First-principles data

crystal & space group & case & method & average volume per atom [Å3/atom] & experiment \\
\hline
BaNi2Sn2 & P4/nmm & - & r2SCAN+rVV10 & 21.8 & - \\
Ag6 Au5 In1 & Immm & - & DFT-r2SCAN & 17.7 & - \\
LaGe3 & P63/mmc & - & r2SCAN-L & 22.1 & - \\
Ag2 O8 Se2 U1 & P2$_{1}$/c & - & DFT-r2SCAN & 15.7 & - \\
Co2 Ni1 Rh3 & Cmmm & - & DFT-r2SCAN & 12.6 & - \\
K2AcRu2O7 & I4/mmm & - & DFT-r2SCAN & 14.0 & - \\
In2 O6 W1 & P4$_{2}$/mnm & - & DFT (LDA) & 12.0 & - \\
LaRhPt2Ga4 & R-3m & - & DFT-r2SCAN & 17.8 & - \\
Cd1 K2 O3 & Cc & - & r2SCAN+rVV10 & 17.5 & - \\
Mn3 Ni12 Sb1 & P4/mmm & - & DFT-r2SCAN & 11.6 & - \\
tin selenide & Fmm2 & - & r2SCAN+rVV10 & 28.8 & SnSe (Fm-3m): volume 27.27 Å³/atom (diffraction) \\
barium calcium tungstate & C2/m & [001] axis strained uniaxially by -1% & rev-vdW-DF2 & 15.0 & unstrained Ba2CaWO6 (I4/m): volume 14.81 Å³/atom (diffraction) \\